ordered W0.5Mo0.5Se2 (space group No. 51), isolated sheet, 2-layer stack by PBE0@PBE -> computed minimum vertical band gap 2.502 eV; vs experiment: bulk W0.5Mo0.5Se2 (alloy, P63/mmc): smallest direct gap = 1.56 eV (optical absorption at room temperature)
HfZr2S6 (space group No. 164), strained +2.25% in shear between [1-100] and [11-20] by DFT-LDA -> computed minimum vertical band gap 1.301 eV
Ti3GeO8 (space group No. 65), (010)-plane biaxial strain: -1.2% by GGA-PBE -> computed minimum vertical band gap 1.553 eV
In3NAs2 (space group Imm2), (100) surface, 8.0 Å film by HSE03 -> computed minimum vertical band gap 1.261 eV
rutile SnO2, (001)-plane biaxial strain: -1.6% by DFT-LDA -> computed minimum vertical band gap 1.253 eV; vs experiment: unstrained SnO2 (P42/mnm): band gap = 3.5 eV (approximate)
ZnSiN2 (space group P3m1), at 1.5 GPa by HSE06@PBE -> computed minimum vertical band gap 2.281 eV
ordered Mg0.75Zn0.25O (space group No. 156) by PBE0@PBE -> computed minimum vertical band gap 4.801 eV
Li3P (space group P6/mmm) by HSE06@PBE -> computed minimum vertical band gap 2.180 eV
rock-salt KF, (001)-plane biaxial strain: +2% by WC -> computed minimum vertical band gap 6.082 eV; vs experiment: unstrained KF (Fm-3m): band gap = 10.8 eV
TlInS2 (space group I4/mcm) by GGA-PBEsol -> computed minimum vertical band gap 0.651 eV; vs experiment: TlInS2 (monoclinic layered, C2/c): smallest direct gap = 2.28 eV (300 K, optical measurements)
GaSb, uniaxial strain ε = +2.25% along [111] by PBE0 -> computed minimum vertical band gap 1.338 eV; vs experiment: unstrained GaSb (sphalerite, F-43m): band gap = 0.7 eV
half-Heusler ScAuSn (space group No. 216) by DFT-LDA -> computed minimum vertical band gap 1.420 eV
Cs2NaYCl6 (space group No. 225), under 1.5 GPa by HSE06@PBE -> computed minimum vertical band gap 6.662 eV
ordered Zr0.5Hf0.5O2 (space group No. 115) by optB88-vdW -> computed minimum vertical band gap 4.334 eV
K3Sb (space group P63/mmc) by HSE06@PBE -> computed minimum vertical band gap 0.951 eV; vs experiment: band gap = 1.1 eV (hexagonal, Na3As type, n-type)
AlAs, uniaxial strain ε = +3% along [001] by PBE0 -> computed minimum vertical band gap 3.362 eV; vs experiment: unstrained AlAs (zincblende, F-43m): smallest direct gap = 2.95 eV (300 K)
zinc-blende CdS by GGA-PBEsol -> computed minimum vertical band gap 1.002 eV; vs experiment: band gap = 2.4 eV (zincblende, 300 K, direct)
rock-salt CaTe (space group No. 225) by GW (G0W0@PBE) -> computed minimum vertical band gap 4.013 eV
Ba2NCl (space group No. 166) by HSE06@PBE -> computed minimum vertical band gap 2.047 eV
CdTe by GW (G0W0@PBE) -> computed minimum vertical band gap 1.447 eV; vs experiment: band gap = 1.44 eV (β, 300 K)
NaCl, (110) surface plane, 12.1 Å thick film by HSE06@PBE -> computed minimum vertical band gap 5.592 eV; vs experiment: bulk NaCl (Fm-3m): band gap = 8.81 eV
SrCd2P2 (space group No. 164) by HSEsol -> computed minimum vertical band gap 1.544 eV; vs experiment: band gap = 1.29 eV (a direct gap, at 298 K, by photoluminescence, on a powder)
ZnSe, (001)-plane biaxial strain: -2% by HSE06@PBE -> computed minimum vertical band gap 2.404 eV; vs experiment: unstrained ZnSe (F-43m): band gap = 2.7 eV (bulk)
SiGe (space group Pmma), -1.5% biaxial strain in the (001) plane, other dimensions held by r²SCAN -> computed minimum vertical band gap 0.792 eV
MgO by HSE06@PBE -> computed minimum vertical band gap 6.517 eV; vs experiment: band gap = 7.8 eV (magnesia)
orthorhombic GeS, isolated sheet, 2-layer stack by PBE0@PBE -> computed minimum vertical band gap 2.798 eV; vs experiment: bulk GeS (Pnma): smallest direct gap = 1.7 eV (single crystal, 20 K, photoreflectance)
Rb2Te (space group No. 225), at the lattice parameters of K2Te by PBE0 -> computed minimum vertical band gap 4.080 eV
YScAlN3 (space group No. 156) by B3LYP -> computed minimum vertical band gap 3.064 eV
ordered PbMgS1.75Se0.25 (space group No. 8) by HSE06@PBE -> computed minimum vertical band gap 2.248 eV
cristobalite-type BPO4 (space group No. 82) by GGA-PBEsol -> computed minimum vertical band gap 7.543 eV
CaZn2P2 (space group No. 164) by HSE06@PBE -> computed minimum vertical band gap 1.906 eV
ZrSnS4, sheet, on the lattice of ZrSnSe4 by HSE -> computed minimum vertical band gap 1.647 eV